Simulation summary

orthorhombic Au4Ba2GaIn2Zn [C222], (001) biaxial strain, ε = +2% | BEEF-vdW | cell volume per atom 27 Å^3/atom
hexagonal Ga2Mg [P6/mmm] | r²SCAN | cell volume per atom 18 Å^3/atom; vs measured: Ga2Mg (P63/mmc): volume = 19.01 Å³/atom (diffraction)
orthorhombic CaI3In [Cmcm] | LDA | cell volume per atom 36 Å^3/atom
monoclinic Ag2BaS2Se2Sn [C2], (001) biaxial strain, ε = +1% | PBEsol | cell volume per atom 26 Å^3/atom
cubic Ir7Zr [Fm-3m], uniaxial strain ε = -1% along [110] | PET-OMat-S (machine-learned potential) | cell volume per atom 15 Å^3/atom
rhombohedral F6IrMg [R-3] | r²SCAN | cell volume per atom 12 Å^3/atom
tetragonal CeIr2Sn2 [P4/nmm] | r²SCAN | cell volume per atom 22 Å^3/atom; vs measured: volume = 20.33 Å³/atom (diffraction)
rhombohedral As2BaMg2O8 [R-3], 1.5 GPa | SevenNet-l3i5 (machine-learned potential) | cell volume per atom 13 Å^3/atom
cubic CdS4Sc2 [Fd-3m] | r²SCAN | cell volume per atom 22 Å^3/atom
hexagonal SnZn [P63/mmc] | r²SCAN | cell volume per atom 22 Å^3/atom
beta-IrTi [Pm-3m], 4 GPa | PBEsol | cell volume per atom 14 Å^3/atom; vs measured: IrTi (P4/mmm) at ambient pressure: volume = 14.74 Å³/atom (diffraction)
Y3Ni2Cu3 [P-62m] | MACE-MPA-0 (machine-learned potential) | cell volume per atom 19 Å^3/atom
YSc6InN8 [C2/m], +2% biaxial strain in the (001) plane | r²SCAN | cell volume per atom 12 Å^3/atom
cubic CaF2 [Fm-3m] | r2SCAN+rVV10 | cell volume per atom 13 Å^3/atom; vs measured: volume = 13.59 Å³/atom (298 K, diffraction)
monoclinic CuInN4SiSn2 [P21/c] | r2SCAN+rVV10 | cell volume per atom 15 Å^3/atom
monoclinic Al4Nb4VW3 [P2/m] | r²SCAN | cell volume per atom 16 Å^3/atom
orthorhombic CdMgSSe [Pmm2], (010) biaxial strain, ε = +0.8% | PET-MAD-S 1.6+D3(BJ) (machine-learned potential) | cell volume per atom 25 Å^3/atom
Ti2Nb2Cu3 [P3m1] | HISS | cell volume per atom 15 Å^3/atom
cubic CdCs2F6Hg [Fm-3m] | r²SCAN | cell volume per atom 19 Å^3/atom
In2GeO2 [P-421m] | r²SCAN | cell volume per atom 19 Å^3/atom
monoclinic AsBrSe [P21/m] | LDA | cell volume per atom 25 Å^3/atom
orthorhombic GaInTe2 [Pnnm] | HSE06 | cell volume per atom 36 Å^3/atom
triclinic C15H13BrN2 [P-1] | r2SCAN+rVV10 | cell volume per atom 10 Å^3/atom
monoclinic CoPb [C2/m] | r²SCAN | cell volume per atom 18 Å^3/atom
rhombohedral CIN [R3m], 4 GPa | rVV10 | cell volume per atom 20 Å^3/atom
triclinic CCl7Tc [P-1] | r2SCAN+rVV10 | cell volume per atom 24 Å^3/atom
triclinic MoNa4Se5 [P1] | r²SCAN | cell volume per atom 25 Å^3/atom
CdHg4Se3Te2 [Cm] | HISS | cell volume per atom 31 Å^3/atom
Sc6GeTe4S [C2/m] | PBEsol | cell volume per atom 23 Å^3/atom
triclinic Ag5Au4Mg [P-1] | r²SCAN | cell volume per atom 17 Å^3/atom
monoclinic Ag3Cl6Mn [P21/c] | HSE06 | cell volume per atom 24 Å^3/atom
rhombohedral AgBaInPt [R3m] | r²SCAN | cell volume per atom 27 Å^3/atom